Within PBEsol, tetragonal Ca₅PdAg₄ [P4/mmm, tetragonal] (uniaxial strain ε = +0.5% along [100]) is found to have a volume of 23.5 Å³ per atom.

rhombohedral CsNa₂Bi [R3m, rhombohedral] was studied in HSE06, where its volume equals 45.3 Å³ per atom.

BiSAt [P21/m] was studied in r2SCAN+rVV10, where its volume equals 36.2 Å³ per atom.

Within HISS, orthorhombic NbTaB₂ [Pmc2₁, orthorhombic] is found to have a volume of 11.2 Å³ per atom.

trigonal CsNiRhF₆ [P312, trigonal] was studied in r2SCAN+U, where its volume equals 17.9 Å³ per atom.

Within PBEsol, Pb2Hg2SSe3 [P3m1] is found to have a volume of 32.2 Å³ per atom.

Within r2SCAN, rhombohedral Zr₃Re₅Be [R3̄, rhombohedral] is found to have a volume of 16.7 Å³ per atom.

Within r2SCAN, tetragonal NiCu₂Al₃ [P4/mmm, tetragonal] is found to have a volume of 12.5 Å³ per atom.

Within r2SCAN+rVV10, sanguite (potassium copper trichloride) is found to have a volume of 24.3 Å³ per atom. As measured, KCuCl3 (P21/c) has a volume of 24.06 Å³/atom (diffraction).

tetragonal YGe₂TaO₈ [I4̄m2, tetragonal] (uniaxial strain ε = +4.5% along [001]) was studied in LAK, where its volume equals 12.3 Å³ per atom.

Within r2SCAN, PtSi [P4/nmm] is found to have a volume of 14.5 Å³ per atom. When PtSi (Pnma) is measured, the volume is 14.95 Å³/atom (diffraction).

hexagonal Cr₄ZrN₅ [P6₃/mmc, hexagonal] was studied in r2SCAN, where its volume equals 9.5 Å³ per atom.

monoclinic Ti₄IrIn [C2/m, monoclinic] was studied in r2SCAN, where its volume equals 16.8 Å³ per atom.

rhombohedral Fe₃Ni₅ [R3̄m, rhombohedral] (at p = 2.5 GPa) was studied in r2SCAN, where its volume equals 10.9 Å³ per atom.

Cu2ZnHfS4 [I-42m] (-0.8% biaxial strain in the (001) plane) was studied in r2SCAN, where its volume equals 19.6 Å³ per atom.

HgInAsSe [Cm] was studied in HSEsol, where its volume equals 27.9 Å³ per atom.